DFT results

* MnCoPdAu6 (Cm, monoclinic): r²SCAN magnetic moment 0.7 μB per atom
* SrMg2ReN4 (Pmn21): r²SCAN magnetic moment 0.0 μB per atom
* Nb3CoC (Cmcm, orthorhombic): r²SCAN magnetic moment 0.0 μB per atom
* UPb2 (Cmmm, orthorhombic): r²SCAN magnetic moment 1.0 μB per atom
* BiMnO3 (C2/c): r2SCAN+U magnetic moment 0.8 μB per atom; vs observed: saturation moment per atom = 0.784 μB (monoclinic distorted perovskite, magnetization)
* Ba2CrVSO5 (I4mm, tetragonal): OFR2 (remark: not the ground state) magnetic moment 0.3 μB per atom
* Mn2Te2Se (C2/m, monoclinic): r2SCAN+rVV10 magnetic moment 0.1 μB per atom
* NiAgAl2 (Fm-3m, cubic): r²SCAN magnetic moment 0.0 μB per atom
* Ni4AgIn (F-43m): r²SCAN magnetic moment 0.3 μB per atom
* GdMnGe2O7 (Cmme): r2SCAN+U magnetic moment 0.0 μB per atom
* WSiP3 (R-3m, rhombohedral): rev-vdW-DF2 magnetic moment 0.0 μB per atom
* Ti6GaSn2 (P-62m): r²SCAN magnetic moment 0.0 μB per atom
* MnFeB2 (P2_1/m, monoclinic): r²SCAN magnetic moment 1.0 μB per atom; vs observed: MnFeB2 (alloy, Pnma): saturation moment per atom = 0.6816 μB (magnetometry)
* Cs3Li2PuBr9 (P-3m1, trigonal): r2SCAN+U magnetic moment 0.0 μB per atom
* Cd5Mn3Se4Te4 (R3m, rhombohedral), on the lattice of Cd5Zn3Se4Te4: HSEsol magnetic moment 0.9 μB per atom
* Nb3WSe8 (P63/mmc): r2SCAN+rVV10 magnetic moment 0.0 μB per atom
* orthorhombic copper zinc silicon selenide: HSE06 magnetic moment 0.0 μB per atom
* Fe7C3 (Pnma, orthorhombic): revPBE+D3 magnetic moment 1.2 μB per atom
* CoPt3 (Pm-3m, cubic), +1% uniaxial strain along [001]: MS-PBEl magnetic moment 0.8 μB per atom; vs observed: unstrained Co0.25Pt0.75 (Pm-3m): saturation moment per atom = 0.7 μB
* Ce2Cl5F2 (Cmmm, orthorhombic): r2SCAN+U magnetic moment 0.1 μB per atom
* Nb4Mn5Al (P4/mmm, tetragonal): r²SCAN magnetic moment 0.6 μB per atom
* LaGeH (Pnma, orthorhombic): r²SCAN magnetic moment 0.0 μB per atom
* Pt15GeB16 (Cm): r²SCAN magnetic moment 0.0 μB per atom
* Ga2HfTaN5 (Pmc2_1, orthorhombic): r²SCAN magnetic moment 0.0 μB per atom
* Cu2PtRuO5 (P-1, triclinic): r²SCAN (remark: the magnetic order is undecided) magnetic moment 0.1 μB per atom
* GaRuO4 (P-421m): r²SCAN magnetic moment 0.0 μB per atom
* NaCl-type uranium nitride: B3LYP magnetic moment 0.0 μB per atom
* Sc3PN (Cmcm): r²SCAN (remark: the magnetic order is undecided) magnetic moment 0.1 μB per atom
* BaWN3 (P2_1/c, monoclinic): HSE06 magnetic moment 0.0 μB per atom
* Al (P-3m1): r²SCAN magnetic moment 0.0 μB per atom
* CrRu2Ir5 (Fmm2, orthorhombic): r²SCAN magnetic moment 0.0 μB per atom
* mercury sulfide (HgS) (I4_1/acd, tetragonal): r2SCAN+rVV10 magnetic moment 0.0 μB per atom